{"compound": "cubic IrInSn", "space_group": "F-43m", "method": "r2SCAN meta-GGA", "compression modulus [GPa]": 126}
{"compound": "rhombohedral Sn2O3", "space_group": "R-3", "method": "r2SCAN+rVV10", "compression modulus [GPa]": 40}
{"compound": "monoclinic Sr3Ge2As4", "space_group": "C2/c", "method": "r2SCAN meta-GGA", "compression modulus [GPa]": 44}
{"compound": "hexagonal BaCu", "space_group": "P63/mmc", "method": "r2SCAN+rVV10", "compression modulus [GPa]": 19}
{"compound": "Ca2RhPt3", "space_group": "R-3m", "method": "MACE-MPA-0 (machine-learned potential)", "compression modulus [GPa]": 122}
{"compound": "TmZn2", "space_group": "Imma", "method": "r2SCAN meta-GGA", "compression modulus [GPa]": 79}
{"compound": "cubic CrCoIrAl", "space_group": "F-43m", "method": "r2SCAN meta-GGA", "compression modulus [GPa]": 228}
{"compound": "monoclinic Na2B2Se7", "space_group": "C2/c", "method": "r2SCAN meta-GGA", "compression modulus [GPa]": 21}
{"compound": "hexagonal SrNi", "space_group": "P63/mmc", "method": "r2SCAN+rVV10", "compression modulus [GPa]": 30}
{"compound": "cubic TmZn", "space_group": "Pm-3m", "expt.": "bulk modulus = 70.7 GPa (300 K)", "method": "rVV10", "compression modulus [GPa]": 66}
{"compound": "rhombohedral Sr2YN2", "space_group": "R-3m", "method": "r2SCAN meta-GGA", "compression modulus [GPa]": 48}
{"compound": "rhombohedral Sc4Zr3O12", "space_group": "R-3", "method": "r2SCAN meta-GGA", "compression modulus [GPa]": 194}